First-principles data

ZnGa2GeN4 [I-42m], Sb on Ge's site
functional: r2SCAN with HSE06 band edges
E(1+/0) - E_VBM: 2.96 eV
E_CBM - E(1+/0): 0.03 eV

trigonal Ba₃SrRu₂O₉ [P3̄m1, No. 164]
functional: r2SCAN meta-GGA
highest lattice vibrational frequency: 788 cm⁻¹
average phonon wavenumber: 291 cm⁻¹
Debye temperature from the mean phonon frequency: 559 K
width of the largest phonon bandgap: 54 cm⁻¹
zero-point energy (ZPE): 54.2 meV/atom
cV(298 K): 0.363 J g⁻¹ K⁻¹

GeF4 [I-43m], at 2 GPa
functional: PBEsol+D3(BJ)
mean atomic volume: 13.5 Å³ per atom
lab value: GeF4 (I-43m) at ambient pressure: volume 16.50 Å³/atom (diffraction)

tetragonal Ru₅Sn₇ [I4mm, No. 107]
functional: r2SCAN meta-GGA
incompressibility K: 142 GPa

cubic HgS₂ [Pa3̄, No. 205], (100) surface
functional: r2SCAN meta-GGA
γ_surf: 0.16 J m⁻²

Si2N2O [Cmc21], F on O's site next to a vacancy of N
functional: HSE06 hybrid DFT
remark: F_O–v_N(0) can rearrange into a lower defect; F_O–v_N can rearrange into a lower defect; v_N(0) can rearrange into a lower defect; v_N can rearrange into a lower defect
E_bind (Fermi level in the middle of the gap, positive if bound): 1.52 eV

rhombohedral PuCm₆O₁₂ [R3̄, No. 148]
functional: r2SCAN+U
unsigned on-site spin magnetic moment (Pu, w/ SOC): 2.78 Bohr magnetons
Cm-site μ_spin magnitude (incl. SO coupling): 6.03 Bohr magnetons
total spin mag. moment incl. SO coupling: 42.81 μB per formula unit

trigonal RbNi₂Te₃ [P3̄m1, No. 164]
functional: r2SCAN+rVV10
computed Eg (direct): 0.45 eV
computed fundamental gap including spin–orbit effects: 0.22 eV